First-principles data

1. Cu1 In1 (100) surface (space group #87), 9.4 Å thick film: hybrid DFT (HSE06) calculated band-gap energy 0.0 eV
2. ordered ZnSe₀.₈Te₀.₂ (space group #12): DFT (r2SCAN) calculated band-gap energy 0.0 eV
3. Mg3 O6 W1 (space group #148): hybrid DFT (HSE06) calculated band-gap energy 4.8 eV
4. Ba2 Ca1 O3 (space group #15): DFT-LDA calculated band-gap energy 3.0 eV
5. As1 Bi1 O3 (space group #14): r2SCAN+D4 calculated band-gap energy 3.2 eV
6. C₂H₈N₂O₃ (space group #33): hybrid DFT (HSE06) calculated band-gap energy 5.7 eV
7. Sb1 Se3 Si1 (space group #148), nanosheet, 1 layer thick: HSE06+D3 calculated band-gap energy 1.7 eV
8. BiCuSe2 (space group P3m1): hybrid DFT (HSE06) calculated band-gap energy 0.8 eV
9. H1 La1 O1 S1 (space group #11): hybrid DFT (HSE06) calculated band-gap energy 3.7 eV
10. Au2In2SnSb (space group R3m): r2SCAN+SOC calculated band-gap energy 0.0 eV
11. La1 O2 S1 Sc1 (space group #63): hybrid DFT (HSE06) calculated band-gap energy 3.6 eV
12. BaAg2GeSe2S2 (space group C2): r2SCAN+rVV10 calculated band-gap energy 0.8 eV
13. ordered Hg₀.₇₅Zn₀.₂₅S (space group #121): DFT-LDA calculated band-gap energy 0.0 eV
14. Ag1 S4 Sc1 Sn1 (space group #74): DFT (r2SCAN) calculated band-gap energy 0.4 eV
15. H2 Rb2 Se1 Te1 (space group #6): hybrid DFT (HSE06) calculated band-gap energy 3.5 eV
16. NiS (space group P63/m): DFT (r2SCAN) calculated band-gap energy 0.0 eV [lab value: NiS (hexagonal NiAs-type, low-temperature phase, P63/mmc): band gap = 0.15 eV (single crystal, optical reflectivity)]
17. Ca2CdTeO6 (space group R3): B1WC calculated band-gap energy 3.6 eV [lab value: Ca2CdTeO6 (P21/c): band gap = 3.9 eV (powder, diffuse reflectance)]
18. CsKNa2Mg4Bi4 (space group I4mm): DFT (r2SCAN) calculated band-gap energy 0.6 eV
19. Hg1 O4 Te1 (space group #13): hybrid DFT (HSE06) calculated band-gap energy 2.9 eV
20. C₁₀H₈CdCl₂N₂ (space group #15): r2SCAN+rVV10 calculated band-gap energy 3.0 eV
21. VO(SeO₃) (vanadyl selenite) (space group #14): hybrid DFT (HSE06) calculated band-gap energy 3.2 eV
22. K2BaIrO5 (space group Immm), +1% biaxial strain in the (001) plane: LAK calculated band-gap energy 0.0 eV
23. YMn4Ga4Al4 (space group I4/mmm): DFT (r2SCAN) calculated band-gap energy 0.0 eV
24. F5 In3 O2 (space group #62): hybrid DFT (HSE06) calculated band-gap energy 3.1 eV
25. F1 N4 Si1 Y3 (space group #186): hybrid DFT (HSE06) calculated band-gap energy 3.0 eV
26. Mo4 Nb2 Ti1 (space group #160): DFT (r2SCAN) calculated band-gap energy 0.0 eV
27. Ba3VS5 (space group Pnma): hybrid DFT (HSE06) calculated band-gap energy 1.9 eV
28. RbHg2F (space group Cmcm): hybrid DFT (HSE06) calculated band-gap energy 0.5 eV
29. Y4CPb2 (space group I4/mmm): hybrid DFT (HSE06) calculated band-gap energy 0.0 eV
30. HBr phase III (space group Cmc21), +1.2% biaxial strain in the (001) plane: HSE06@PBE calculated band-gap energy 5.9 eV
31. C3 Ta3 W2 Zr1 (space group #156): SCAN calculated band-gap energy 0.0 eV
32. Am1 O6 Rh1 Sr3 (space group #167): hybrid DFT (HSE06) calculated band-gap energy 3.2 eV